DFT results

With DFT-r2SCAN, we obtain for Y3Pd2Pt (P21/m) an imaginary part of the interband dielectric function at 0.5 eV of 64, an imaginary part of the interband dielectric function at 0.75 eV of 43, an imaginary part of the interband dielectric function at 1 eV of 31, an imaginary part of the interband dielectric function at 1.25 eV of 24, an imaginary part of the interband dielectric function at 1.5 eV of 17 and an imaginary part of the interband dielectric function at 2 eV of 14. Calculations on a Si-on-S antisite (Si(S)) in Ac3Si2S8I (C2/c) (8f position, fractional coordinates 0.22, 0.43, 0.41, synthesis conditions most favouring the defect) with r2SCAN+rVV10 with HSE06 band edges (remark: further charges may be stable) yield a defect formation enthalpy with the Fermi energy at midgap of 3.49 eV. Calculations on CaRhNiGe2 (I-4m2) with SevenNet-l3i5 (machine-learned potential) yield a formation energy per atom of -0.7 eV per atom. Calculations on electrons in BaAg2Hg2O4 (P4/nbm) with r2SCAN with spin–orbit coupling yield a S (600 K, doping 1e+18 cm⁻³) of -440 μV K⁻¹, a S (600 K, doping 1e+19 cm⁻³) of -247 μV K⁻¹ and a S (600 K, doping 1e+20 cm⁻³) of -91 μV K⁻¹. With DFT-r2SCAN, we obtain for Ta4GaC2 (Cmcm) (remark: metallic, and in good metals electrons carry most of the heat) a Pugh ratio (K/G) of 2.21, a longitudinal sound velocity of 5.32 km s⁻¹, a transverse speed of sound of 2.82 km s⁻¹, a mean sound velocity vm of 3.16 km s⁻¹, a Debye characteristic temperature of 393 K and a κ_min of 1.1 W/m-K. With DFT-r2SCAN, we obtain for Sc4C2SbTe (P-6m2) an imaginary part of the interband dielectric function at 0.5 eV of 19, an imaginary part of the interband dielectric function at 0.75 eV of 43, an imaginary part of the interband dielectric function at 1 eV of 23, an imaginary part of the interband dielectric function at 1.25 eV of 13, an imaginary part of the interband dielectric function at 1.5 eV of 9.5 and an imaginary part of the interband dielectric function at 2 eV of 13. With DFT-r2SCAN, we obtain for Zr2CuAuGa2 (P3m1) a modulus of elasticity in shear of 75.0 GPa, a modulus of elasticity of 190 GPa, a Poisson's ratio σ of 0.26, a density ρ of 9.17 g/cm^3, a bulk modulus B of 132 GPa and a universal anisotropy index A^U of 0.20. Calculations on a W dopant on a Ta site (W(Ta)) in Zr3Ta2C5 (C2/m) (substituted fraction x = 1/6) with DFT-PBEsol yield a N(E) within ~0.4 eV of EF of 0.278 states/eV per atom. Calculations on NiOsSb4 (P2/m) with DFT-r2SCAN (remark: the magnetic order is undecided) yield a largest local moment of 0.38 μ_B, a magnetization of 0.00 T, a modulus of the electron spin polarization P(EF) of 0.00 % and a magnetic energy difference ΔE = E_other − EFM (lowest-energy other order) of -1 meV per magnetic atom. When Se (P3121) is measured, the smallest direct gap is 1.95 eV (at an unstated temperature). Calculations on trigonal elemental selenium (P3121) with HSE06+D3(BJ) yield a theoretical min. direct gap of 1.821 eV. Calculations on Sc2Zr4Sn3N3 (C2/c) with DFT-r2SCAN yield an electron occupation of the 3d subshell per scandium atom of 1.8, an occupied Sc 3d band centre relative to EF of -2.78 eV, an electron occupation of the 4d subshell per zirconium atom of 2.8, an occupied Zr 4d band centre relative to EF of -2.97 eV, an electron occupation of the 5s subshell per tin atom of 1.4 and an occupied Sn 5s band centre relative to EF of -7.78 eV. With DFT-PBEsol, we obtain for ZnCd3O4 (Pmmm) a wavenumber of the lowest-lying optical phonon at the Brillouin zone centre (negative if imaginary) of -106.6 1/cm. Calculations on VIBr3 (Pmn21) with r2SCAN+U+rVV10 yield a c-axis hole effective mass of 2.7 m0, a hole effective mass along [010] of 8.3 m0 and an effective hole mass parallel to a of 10 m0. Experiment gives TaTc (Pm-3m) a volume of 15.96 Å³/atom (diffraction). With DFT-r2SCAN, we obtain for TaTc (Pm-3m) a cell volume per atom of 16 Å³/atom. Calculations on RaNi2F6 (P-31m) with r2SCAN+U yield an energy above the convex hull of 35 meV/atom, a density ρ of 5.34 g/cm^3 and a spin-orbit-corrected formation energy per atom of -2.900 eV per atom. With r2SCAN+U+rVV10, we obtain for TlAgCrCl6 (C2) a DOS effective mass md* of the conduction band of 11 m0, an effective density of states in the conduction band at 300 K of 9.7e+20 per cm³, a gap to the next-higher conduction band in the same spin channel of 1.69 eV, an effective mass of a hole (m*h) of 2.2 m0, a m*_DOS,h of 2.5 m0 and a valence band effective density of states Nv at 300 K of 9.7e+19 per cm³. In experiments on CdAl2Se4 (I-4), the optical gap is 2.95 eV (assuming a direct transition, at room temperature, by optical transmittance and reflectance, on a single crystal). With HSE06@PBE, we obtain for defect chalcopyrite cadmium aluminum selenide ((001) in-plane biaxial strain of -0.8%) a theoretical min. direct gap of 2.993 eV. With DFT-r2SCAN, we obtain for RbEr2Cu3Se5 (Cmcm) a rubidium electric field gradient (Vzz) of 3.38 ×10²¹ V/m², an electric field gradient asymmetry η at the rubidium nucleus of 0.61, a modulus of the rubidium nuclear quadrupole coupling e²Qq/h of 10.9 MHz and a Rb NQR frequency ν_NQR (highest line) of 5.79 MHz. With DFT-r2SCAN, we obtain for Mg2Cd3S4Te (R3m) an effective mass of electrons of 0.20 m0. With r2SCAN+rVV10, we obtain for amorphous 71SiO2–14.8P2O5–14.2Al2O3 (mol%) (remark: a learned potential made the glass) a density ρ of 2.27 g/cm^3. Calculations on CsSn3Br7 (C2/m) with DFT-HSE06 yield a theoretical direct band gap of 2.67 eV, a bandgap calculated with spin–orbit coupling (SOC) of 2.46 eV and a theoretical Eg^dir (with SOC) of 2.60 eV. Calculations on K7NdIrTa7O24 (P1) with r2SCANh yield a density ρ of 7.45 g/cm^3. With HSE06 with spin–orbit coupling, we obtain for holes in BaIn2Se2S2 (Cccm) a largest ratio of power factor to scattering time at 300 K with a thermopower of at least 100 μV/K in magnitude of 5.3 ×10¹⁰ W/(m K² s). Calculations on Ba2SrPt4Sn3 (P-4m2) with DFT-r2SCAN yield a mean atoms-in-molecules (AIM) basin volume for Ba of 26.7 Å^3, a mean atoms-in-molecules (AIM) basin volume for Sr of 17.9 Å^3, a mean atoms-in-molecules (AIM) basin volume for Pt of 28.9 Å^3 and a mean atoms-in-molecules (AIM) basin volume for Sn of 23.2 Å^3.